| formula | symmetry | experimental value | method | V_MLIP (MLIP-relaxed geometry, not DFT-relaxed) [Å^3/atom] | E_f (MLIP energy and geometry, not DFT-relaxed) [eV atom⁻¹] | MLP-predicted formation energy with respect to competing phases for a structure relaxed by the MLP only, without DFT [meV atom⁻¹] |
|---|---|---|---|---|---|---|
| lithium zinc aluminum silicide Li2ZnAlSi2 | P-4m2 | - | a learned potential, on a structure that the potential relaxed and DFT didn't | 16.67 | -0.045 | 178 |
| scandium ruthenium hydride ScRuH2 | P4/mmm | - | a learned potential, on a structure that the potential relaxed and DFT didn't | 9.63 | -0.457 | 78 |
| In1 O8 Sb2 Y1 | C2/m | - | a learned potential, on a structure that the potential relaxed and DFT didn't | 12.64 | -2.232 | 47 |
| Li7PO2 | P6/mmm | - | a learned potential, on a structure that the potential relaxed and DFT didn't | 11.21 | -1.489 | 89 |
| sodium magnesium nitride NaMgN | P2_1/c | - | a learned potential, on a structure that the potential relaxed and DFT didn't | 15.48 | -0.364 | 142 |
| yttrium cobalt silicide YCoSi | I4_1md | - | a learned potential, on a structure that the potential relaxed and DFT didn't | 17.86 | -0.660 | 103 |
| hafnium molybdenum silicide Hf3Mo2Si3 | P6_3/mcm | - | a learned potential, on a structure that the potential relaxed and DFT didn't | 16.47 | -0.694 | 75 |
| sodium metaborate | P2_1/c | NaBO2 (R-3c): volume = 11.08 Å³/atom (diffraction), formation enthalpy = -977 kJ/mol (298 K) | a learned potential, on a structure that the potential relaxed and DFT didn't | 12.70 | -2.502 | 44 |
| Al1 Bi1 Co1 La1 O6 | R3 | - | a learned potential, on a structure that the potential relaxed and DFT didn't | 10.79 | -2.454 | 55 |